Calculated properties

Q: What does r2SCAN give for Ba4ZnPu3O12 (P-1, no. 2)?
A: The atomic volume is 16 Å3/atom.

Q: What does r2SCAN give for BiSc3Ti5O16 (C2/m, no. 12) (non-spin-polarized)?
A: The atomic volume is 13 Å3/atom.

Q: What does r2SCAN give for Ir7Al3 (C2/m, no. 12) ((010) in-plane biaxial strain of +2%)?
A: The atomic volume is 14 Å3/atom.

Q: What does SCAN+rVV10 give for CrRh2 (P63/mmc) (+2% biaxial strain in the (11-20) plane)?
A: The atomic volume is 13 Å3/atom.

In the lab, CsGeB3O7 (Pna21) shows a volume of 13.69 Å³/atom (293 K, diffraction).
Task: estimate the rev-vdW-DF2 result for CsGeB3O7 (Pna21).
Answer: atomic volume 14 Å3/atom

Task: estimate the MACE-MPA-0 (machine-learned potential) result for Ge2Si2C (Imm2, no. 44) (under an applied pressure of 12 GPa) (remark: doubtful: it relaxed to a cell whose proportions differ from the given one's by over 8%).
Answer: atomic volume 15 Å3/atom

Task: estimate the r2SCAN result for Rb2Cu2CrS4 (P42/mcm, no. 132).
Answer: atomic volume 23 Å3/atom

Q: What does r2SCAN give for NiPd12Bi3 (P4/mmm, no. 123)?
A: The atomic volume is 16 Å3/atom.

Q: What does PET-MAD-S 1.6+D3(BJ) (machine-learned potential) give for C15H30InN3O3S3 (P-1, no. 2)?
A: The atomic volume is 10 Å3/atom.

Q: What does r2SCAN+U give for KMo(SO4)2 (P-3, no. 147)?
A: The atomic volume is 14 Å3/atom.

Q: What does r2SCAN give for Ba3Sc4O9 (R-3, no. 148) ((11-20) in-plane biaxial strain of +3%)?
A: The atomic volume is 15 Å3/atom.

Q: What does r2SCAN give for Hf4GaGe (I422, no. 97)?
A: The atomic volume is 19 Å3/atom.